First-principles data

V12Zn3Si (Pmmm, No. 47) by DFT (r2SCAN) -> largest sphere-integrated spin magnetic moment 1.23 μ_B, energy by which the best altermagnetic configuration is favored over the best non-altermagnetic one -12 meV per magnetic atom
CoSbS3 (Pnma, No. 62), Te substituting for Sb, at the allowed chemical potentials that minimize its formation energy by r²SCAN with HSE06 band edges (remark: further charges may be stable) -> midgap formation energy 0.77 eV
Mg14NiMnO16 (Pmmm, No. 47), evaluated at temperature T = 600 K by r²SCAN+U -> force from third-order IFCs as % of that from second-order IFCs at classical thermal displacements 19, percentage contribution of four-phonon processes to the scattering of heat-carrying phonons 8
InZn2 (I4/mmm, No. 139) by HSEsol -> density of states within about 0.2 eV of the Fermi energy 0.265 states/eV per atom
LiHgAsCl6 (C2, No. 5) by r²SCAN+rVV10 -> in-plane me* 0.50 m0, density of states effective mass for electrons 1.1 m0, NC (300 K) 2.8e+19 cm^-3, energy difference between the first and second conduction bands 1.13 eV, hole effective mass 2.5 m0, in-plane hole effective mass m*h,∥ 2.2 m0
Cu2HgSiTe2Se2 (C2, No. 5) by r²SCAN+rVV10 -> degree of flatness of the equilibrium particle shape 1.25, weighted surface energy of the Wulff shape 0.492 J m⁻²
C10H12N4O5S2Zn (C2/c, No. 15) by r²SCAN+rVV10 shifted to the HSE06 gap -> photon energy at which the direct absorption coefficient reaches 1 μm⁻¹ 4.55 eV, calculated onset–gap separation (E_onset − E_gap) 0.03 eV, photon energy at which the direct absorption coefficient reaches 10 μm⁻¹ 4.58 eV, direct absorption coefficient at 589 nm 0.00 per μm, ideal solar cell efficiency for a 0.5 μm thick absorber with direct absorption only 0.0 %
Sb2SeS2 (R-3m, No. 166), vacant Se site, at the allowed chemical potentials that minimize its formation energy by r²SCAN+rVV10 with HSE06 band edges (remark: further charges may be stable) -> midgap formation energy -0.51 eV
Nb2GaB (P63/mmc, No. 194) by DFT (r2SCAN) -> ε″ (interband, 3 eV) 19, ε″ (interband, 5 eV) 11
La2Ni8P (Amm2) by DFT (r2SCAN) -> largest sphere-integrated spin magnetic moment 0.33 μ_B
zinc-blende BP (F-43m), on the r2SCAN structure by evGW0 -> calculated direct band gap 4.61 eV; vs measured: BP (F-43m): smallest direct gap = 4.25 eV (film, photo- and electroreflectance)
Ba2Ga6O11 (Pnnm, No. 58), Ba interstitial by r²SCAN with HSE06 band edges (remark: further charges may be stable) -> unpaired electron count at charge +2 0.00, unpaired electron count at charge +1 1